Sr2CaPN (space group P4/mmm), conduction electrons; HSE06 + SOC; thermoelectric power (TEP) at 300 K with doping of 1e+18 per cubic centimetre: -315 μV/K; thermoelectric power (TEP) at 300 K with doping of 1e+19 per cubic centimetre: -138 μV/K; thermoelectric power (TEP) at 300 K with doping of 1e+20 per cubic centimetre: -42 μV/K
Fr5CuO2Te (space group P4/mmm); r2SCAN meta-GGA; computed smallest valence-to-conduction band gap at the same k-point: 0.539 eV
TaC(100) on top of Hf2Si(001); r²SCAN+rVV10; work of separation (WoS): 4.13 J/m^2; closest atomic contact across the interface: 2.27 Å; work function difference (TaC minus Hf2Si): -0.535 eV
In5P3Te3 (space group Cm); r2SCAN meta-GGA; calculated density: 5.21 g cm⁻³; E_coh per atom: 3.02 eV per atom; Fermi-level density of states: 0.008 per eV per atom
CuCrHfS4 (space group P21/m); r2SCAN meta-GGA; volume magnetization μ0M: 0.25 T; spin polarization ratio at the Fermi level: 40 %
C8H4N2S2 (space group P21/c); HSE06+D3(BJ); computed bandgap: 3.77 eV
TiTa3Ir4 (space group P4/mmm); r2SCAN meta-GGA; mean atoms-in-molecules (AIM) charge on Ti: 1.55 e; mean atoms-in-molecules (AIM) charge on Ta: 1.30 e; mean atoms-in-molecules (AIM) charge on Ir: -1.36 e
Ba2Ir3InSn4 (space group P-4m2); r2SCAN meta-GGA; magnitude of CQ(In): 129 MHz; In NQR frequency ν_NQR (highest line): 21.4 MHz
YAl3C3 (space group P63/mmc); PBEsol+SOC; computed bandgap: 0.00 eV
C11H7O3Re (space group P-1); r²SCAN+rVV10; volume: 10.8 Å³/atom; vs measured: volume 11.49 Å³/atom (150 K, diffraction)
ZnAl5 (space group P4/mmm); r2SCAN meta-GGA; zinc 3d occupation number per atom: 9.9; normalized first moment of the occupied Zn 3d projected density of states about EF: -7.99 eV; aluminum 3p occupation number per atom: 2.2; normalized first moment of the occupied Al 3p projected density of states about EF: -4.51 eV
Ca2BN2Cl (space group R-3m); r²SCAN shifted to the HSE06 gap; direct absorption edge (α = 1 μm⁻¹): 5.24 eV; computed absorption onset relative to the band gap: 1.00 eV; direct absorption edge (α = 10 μm⁻¹): 5.71 eV; direct-transition absorption coefficient α(589 nm): 0.00 per μm; ideal solar cell efficiency for a 0.5 μm thick absorber with direct absorption only: 0.0 %